Simulation summary

1. Ag [Fm-3m], -0.75% biaxial strain in the (001) plane: PBEsol+SOC average Fermi velocity 14.14 10⁵ m/s
2. hexagonal GaP (11-20) surface, film 7.7 angstroms in thickness: HSE06@PBE computed smallest direct gap 2.587 eV; vs expt.: GaP (P63mc): band gap 2.19 eV (nanostructure, film, 10 K, photoluminescence excitation)
3. Be [#194], -2.4% uniaxial strain parallel to [0001]: optB88-vdW cell volume per atom 7.8 Å^3/atom; vs expt.: unstrained Be (P63/mmc): volume 8.11 Å³/atom (diffraction)
4. Ba2FeUO6 [Fm-3m]: r2SCAN+U cell volume per atom 14.7 Å^3/atom; vs expt.: volume 14.61 Å³/atom (diffraction)
5. SnSiGe2 (11-20) surface [#160], slab thickness 6.3 Å, H-passivated: LAK (remark: doubtful: it includes the strain energy of another functional's geometry) surface energy γ relative to the bulk crystal and gas-phase H2 0.149 J m⁻²
6. CdI2, freestanding sheet, parallel-stacked bilayer, I on top of Cd: LDA interlayer binding energy E_b of the two sheets 0.147 J m⁻²
7. Ag2O [#164], using the Ti2O cell parameters: r²SCAN electronic density of states near the Fermi level (within about 0.2 eV) 0.526 states/eV per atom, average Fermi velocity 4.453 10⁵ m/s, direction-averaged Drude plasma frequency 5.304 eV, Drude ħω_p (ab-plane component) 5.256 eV, intraband plasma energy for polarisation parallel to the c axis 5.397 eV, orientation-averaged ρλ product 9.406 10⁻¹⁶ Ω m²
8. ZnPd5Se [#123]: r²SCAN electrical resistivity of a square nanowire 8 nm wide at 300 K (r2SCAN) 46.7 μΩ·cm
9. Ga2PtRh [#225]: r²SCAN cell volume per atom 14.2 Å^3/atom
10. CrLi4Cl6F [#216]: r2SCAN+U formation enthalpy -1.99 eV/atom
11. Ca2PI [#166]: BLYP+D3(BJ) computed band gap 1.65 eV
12. Re2Si [I4/mmm], (110) surface: PET-MAD, on a structure that it relaxed and DFT didn't E_ads(N) (MLIP relaxation and energy) -0.96 eV
13. Al6Sb5As [#6], +3% axial strain along [100] at fixed cross-section: HSE06@PBE computed smallest direct gap 1.206 eV
14. B8P7N [#156]: HSE06@PBE computed band gap 1.46 eV
15. Y4PbRbTe4 [#166]: r²SCAN mass density 5.83 g cm⁻³, cohesive energy (E_coh) 4.37 eV/atom, density of states at the Fermi level 0.30 per eV per atom
16. Se2S3Cl2 [#5]: r2SCAN+D4 cell volume per atom 27.4 Å^3/atom
17. NiY2KO5 [#62], double counting: following, kelvin: 600: PBEsol+DMFT at 600 K, paramagnetic DMFT band gap in the paramagnetic phase 0.7 eV, largest long-lived local moment along one axis in paramagnetic DMFT 1.0 μ_B, max. local √⟨m_z²⟩ (DMFT) 1.34 μ_B
18. La2O2Se [#164]: HSE computed smallest direct gap 3.65 eV
19. Be5Cl4F6 [#81]: r²SCAN cell volume per atom 20.2 Å^3/atom
20. Sr2IrAu [Fm-3m]: GGA-PBE mass density 9.14 g cm⁻³, energy above the convex hull of competing phases 208 meV atom⁻¹, cohesive energy (E_coh) 3.71 eV/atom, density of states at the Fermi level 0.11 per eV per atom
21. Bi2MoZr6 [#189]: PBEsol with the coupling to phonons electronic specific heat coefficient γ 19.38 mJ/(mol K²)
22. Mg2Te3O8 [#15]: HSE static relative permittivity 15.0
23. Pb6CdTeO10 [C2221]: HSE06 with spin-orbit coupling Rashba parameter at the valence band maximum (HSE06) 0.16 eV Å, overall single-axis fraction of the CBM spin texture (HSE06) 62 %, difference between the minimum direct gap and the fundamental gap (HSE06+SOC) 0.18 eV, overall proportion of VBM spin polarization along one axis from HSE06 95 %, ΔE_valley (VBM, HSE06) 0.000 meV
24. Tl [P63/mmc]: r2SCAN+D4 electronic density of states near the Fermi level (within about 0.2 eV) 0.412 states/eV per atom, average Fermi velocity 11.30 10⁵ m/s